CuMn2O4 (space group I41/amd)
functional: r2SCAN
volume per atom: 10.2 Å3/atom
experiment: CuMn2O4 (Fd-3m): volume = 10.25 Å³/atom (diffraction)

zinc-blende InP (space group F-43m), Sn on In's site next to a vacancy of P
functional: HSE06
remark: shallow levels aren't counted
highest stable charge state: 2 e
most negative stable charge state: 0 e

HfZr12Al3 (space group P4/mmm)
functional: r2SCAN
ε2^inter(0.5 eV): 97
ε2^inter(0.75 eV): 70
ε2^inter(1 eV): 51
ε2^inter(1.25 eV): 42
ε2^inter(1.5 eV): 30
ε2^inter(2 eV): 22

LiCe(BH4)3Cl (space group I-43m)
functional: r2SCAN
spin splitting between the valence band edges: 2.80 eV
energy of the other spin channel's band edge above the conduction band minimum: 0.86 eV

Lu2ZnS4 (space group Pnma)
functional: r2SCAN
volume per atom: 22.7 Å3/atom

Pr(HF)(BF4)2F (space group P2_1/m)
functional: r2SCAN
EFG tensor eigenvalue Vzz for H: 3.18 ×10²¹ V/m²
H quadrupolar asymmetry parameter ηQ: 0.03
magnitude of the H quadrupole coupling constant: 0.220 MHz
highest zero-field quadrupole resonance frequency of the H nuclei: 0.166 MHz

La3Co3Bi (space group P63/m)
functional: r2SCAN
a: 9.689 Å
lattice parameter c: 4.394 Å
mass density: 7.461 g/cm^3
mean distance to the closest neighbouring atom: 2.685 Å
minimum nearest-neighbour distance: 2.287 Å

Ti2Pd9Al (space group P4/mmm)
functional: r2SCAN
optical reflectivity R at 450 nm: 61 %
optical reflectivity R at 550 nm: 66 %
optical reflectivity R at 633 nm: 67 %
optical reflectivity R at 650 nm: 66 %

PdV2Se6 (space group C2/m)
functional: r2SCAN+rVV10
volume per atom: 20.3 Å3/atom

RbUO2(NO3)3 (space group R-3c)
functional: r2SCAN shifted to the HSE06 gap
refractive index extrapolated to infinite wavelength: 1.65
electronic contribution to the dielectric constant: 2.72
index of refraction at 589 nm: 1.67
zero-frequency electronic birefringence Δn(0): 0.153
Δn(589 nm): 0.171
reciprocal dispersive power: 38

V9TiRe2 (space group Cmmm)
functional: PET-OMat-S (machine-learned potential)
transverse sound velocity vt of the polycrystalline aggregate: 2.005 km s⁻¹
Debye temperature from elastic wave velocities: 282.0 K

Zr3S3Se2Te (space group P3m1), -1.6% biaxial strain in the (0001) plane
functional: HSE06+D3(BJ)
N(E) within ~0.2 eV of EF: 0.147 states/eV per atom